Co3Sn2S2 (space group R-3m) by HSE06+D3 -> lattice parameter along the a axis 5.333 Å, unit-cell edge length c 13.095 Å; vs measured: a = 5.357, c = 13.127 Å (diffraction)
tungsten diselenide (space group P6$_{3}$mc), 300 K by r2SCAN+rVV10 -> frequency at 50% cumulative lattice thermal conductivity 70 cm-1, frequency at 90% cumulative lattice thermal conductivity 107 cm-1
ZrSe$_{5}$ (space group Cmcm), -2.4% [001] uniaxial strain by r2SCAN+D3(BJ) -> theoretical band-gap energy 0.0 eV
barium zinc pyrophosphate (space group P$\bar{1}$), chlorine incorporated on the oxygen sublattice, 2i site, fractional coordinates 0.3, 0.65, 0.43, growth regime where this defect forms most readily by r2SCAN with HSE06 band edges -> formation energy in the +1 charge state with the Fermi level at the valence band maximum -1.34 eV, formation energy in the 0 charge state with the Fermi level at the valence band maximum 3.55 eV, formation energy in the -1 charge state with the Fermi level at the valence band maximum 7.50 eV
C$_{3}$H$_{3}$NOS$_{2}$ (space group P2$_{1}$/c) by r2SCAN+rVV10 -> elastic stiffness C44 9.3 GPa, elastic stiffness C55 8.9 GPa, elastic stiffness C66 14.1 GPa, elastic stiffness C15 7.2 GPa, elastic stiffness C25 1.4 GPa, elastic stiffness C35 -0.4 GPa
In$_{2}$Pd$_{5}$Hf (space group I4/mmm) by DFT-r2SCAN -> unscreened plasma frequency 3.84 eV, square root of the mean-square Fermi velocity 6.49 ×10⁵ m/s, ρ·λ 23.3 ×10⁻¹⁶ Ω m², smallest principal plasma frequency 3.43 eV, Drude plasma energy (maximum over directions) 4.03 eV, ρ × λ (best axis) 21.4 ×10⁻¹⁶ Ω m²
ordered Cd$_{0.5}$Hg$_{0.5}$Se$_{0.25}$Te$_{0.75}$ (space group Ima2) by Stillinger-Weber (force field) -> volume 32 Å³/atom
SnAlAuTe$_{4}$ (space group I$\bar{4}$) by HSE06+D3 -> theoretical smallest direct gap 1.26 eV, mass per unit volume 6.60 g/cm³, formation energy with respect to competing phases 38 meV/atom
AuLa$_{4}$Se$_{2}$S (space group P2/m) by r2SCAN+rVV10 -> elastic stiffness C44 42.3 GPa, elastic stiffness C55 42.4 GPa, elastic stiffness C66 32.0 GPa, elastic stiffness C15 -16.5 GPa, elastic stiffness C25 19.9 GPa, elastic stiffness C35 0.6 GPa
Ba7Nb4MoO20 (space group P3m1) by DFT-r2SCAN -> m* of holes parallel to the (001) plane 3.3 m0
Pu$_{2}$RhKS$_{4}$ (space group Cmcm) by DFT-r2SCAN -> avg. Bader vol. (K) 20.3 Å^3, avg. Bader vol. (Rh) 19.0 Å^3, avg. Bader vol. (Pu) 19.9 Å^3, avg. Bader vol. (S) 27.2 Å^3
Co$_{6}$SrO$_{11}$ (space group P6$_{3}$/mmc) by r2SCAN+U -> root mean square atomic displacement (Sr, ∥ c, 298 K) 0.073 Å, 298 K rms displacement ⟨u_⊥c²⟩^(1/2) of strontium atoms 0.079 Å, root mean square atomic displacement (Co, ∥ c, 298 K) 0.062 Å, 298 K rms displacement ⟨u_⊥c²⟩^(1/2) of cobalt atoms 0.050 Å, root mean square atomic displacement (O, ∥ c, 298 K) 0.066 Å, 298 K rms displacement ⟨u_⊥c²⟩^(1/2) of oxygen atoms 0.065 Å